formula & symmetry & functional & result & observed \\
\hline
GeO$_{2}$ & I4/m & r²SCAN & length of lattice vector a 9.764 Å; unit-cell edge length c 2.872 Å; ρ$_{calc}$ 5.077 g cm⁻³; average nearest-neighbor distance ⟨d$_{NN}$⟩ 1.878 Å & GeO2 (phase not stated): density = 4.228 g/cm³ (given as specific gravity) \\
Sn$_{2}$RbBr$_{5}$ & I4/mcm & RPBE & length of lattice vector a 9.048 Å; unit-cell edge length c 16.201 Å & a = 8.433, c = 14.735 Å (tetragonal, (NH4)Pb2Br5 type, 295 K, neutron powder diffraction) \\